compound, space group, system, method, remark, result, observed
CaF2(110) [Fm-3m] on a ZnSe(110) [F-43m] substrate, -, -, r²SCAN+rVV10, -, work per unit area to separate the interface into two free surfaces 0.720 J/m^2; minimum interfacial distance 2.05 Å; interface dipole potential step ΔV -1.99 eV, -
BaAuN, C2/m, -, r²SCAN+rVV10, -, theoretical E_g^SOC 0.00 eV, -
MgSnP, C2/m, -, HSE06, -, theoretical band gap E_g 0.29 eV, -
HfTi2O, Cmmm, -, r²SCAN+rVV10, -, bulk modulus B 164 GPa, -
Ca2Cu(AsO4)2·2H2O, P21/c, -, r²SCAN+U, -, shortest H–O distance 0.98 Å; shortest As–O distance 1.67 Å; shortest Cu–O distance 1.94 Å; shortest Ca–O distance 2.38 Å, -
Sr3ZnRhO6, R-3c, -, r2SCAN, -, Rh magnetic moment 0.49 μB; O magnetic moment 0.06 μB, "ordered moment = 0.7 μB (for Rh, by neutron diffraction, on a powder)"
full-Heusler Fe2TiSi, -, "titanium vacancy (VTi), in the growth that favours it most", r²SCAN with HSE06 band edges, -, formation energy at the VBM for charge state -4 6.49 eV, -
TaSn2, I4/mcm, -, PET-OMat-S (machine-learned potential), -, cell volume per atom 22.9 Å³ per atom, TaSn2 (Fddd): volume = 22.04 Å³/atom (diffraction)
CaSnS2F, P4/nmm, -, r²SCAN+rVV10, -, imaginary dielectric function ε_2 (interband only) at 0.5 eV 0.00; imaginary dielectric function ε_2 (interband only) at 0.75 eV 0.00; imaginary dielectric function ε_2 (interband only) at 1 eV 0.01; imaginary dielectric function ε_2 (interband only) at 1.25 eV 0.15; imaginary dielectric function ε_2 (interband only) at 1.5 eV 0.30; imaginary dielectric function ε_2 (interband only) at 2 eV 1.6, -
Ti3C2N, P-3m1, -, r2SCAN, -, D(E) averaged from about 0.2 eV below to about 0.2 eV above E_F 0.219 states/eV per atom, -
Ca3PdSn3Ge2, P-62m, -, r2SCAN, -, D(E_F) with spin-orbit interaction 0.35 per eV per atom, -
Ag3VTe4, P-43m, -, r²SCAN and r²SCAN+rVV10, signs depend on the cell's orientation, Pockels tensor component r41 -0.36 pm/V, -
AgClBr2, C2/m, -, PBEsol, doubtful: the gap is so narrow that the bands may be crossed or inverted, theoretical band gap E_g 0.13 eV, -
Bi2Se3, R-3c, -, r²SCAN+rVV10, -, ΔE_f -0.36 eV per atom, "Bi2Se3 (R-3m): formation enthalpy = -145.5 kJ/mol, or -0.3016 eV/atom (298.15 K, selected average of experimental determinations)"
FeSeS, Pmn2_1, at 300 K, r2SCAN, -, median mean free path of heat carriers 57 nm; median v_g (heat carriers) 3.7 km/s; median lifetime of heat-carrying phonons 15 ps, -
K2ThSeS2, C2/m, "selenium vacancy (VSe), in the growth that favours it most", r²SCAN+rVV10 with HSE06 band edges, further charges may be stable, defect formation energy at mid-gap 0.37 eV, -
Co7Al, Fm-3m, -, LDA, -, D(E) averaged from about 0.2 eV below to about 0.2 eV above E_F 1.467 states/eV per atom; spin polarisation of the electronic states near the Fermi level -57.14 %; maximum spin magnetic moment on a single atom 1.378 μB, -
ErTl3, Pm-3m, -, r2SCAN, -, CIELAB lightness L* 89; CIELAB red-green coordinate a* 1; CIELAB yellow-blue coordinate b* 6; chroma in the CIE L*a*b* colour space 6, -
C2H8NNaO6P2, P-1, -, r²SCAN+rVV10 and r²SCAN, -, α_e 2.52; polaron binding energy E_pol (electron) 182 meV; electron polaron effective mass 1.3 m_e; valence-band Fröhlich constant 5.39; E_bind of the hole polaron 407 meV; effective LO phonon energy ħω_LO 69 meV, -
Rh2WO6, P42/mnm, electrons, HSE06 with spin–orbit coupling, -, absolute Seebeck coefficient S(T = 300 K) at doping level N = 1e+18 cm⁻³ -444 μV/K; absolute Seebeck coefficient S(T = 300 K) at doping level N = 1e+19 cm⁻³ -251 μV/K; absolute Seebeck coefficient S(T = 300 K) at doping level N = 1e+20 cm⁻³ -93 μV/K; absolute Seebeck coefficient S(T = 300 K) at doping level N = 1e+21 cm⁻³ -53 μV/K, -
Mo3O8, P2/c, -, r²SCAN+U, -, bulk modulus B 31 GPa, -
MgAlO(BO3), Ccc2, -, HSE06, -, theoretical E_g^dir 6.65 eV, -
Hf8In2C3N3, P-3m1, -, r2SCAN, -, bulk resistivity times mean free path along the axis where the product is largest 56.3 ×10⁻¹⁶ Ω m², -
CsTe2S4, P2_1/c, -, r2SCAN, -, cell volume per atom 36.9 Å³ per atom, -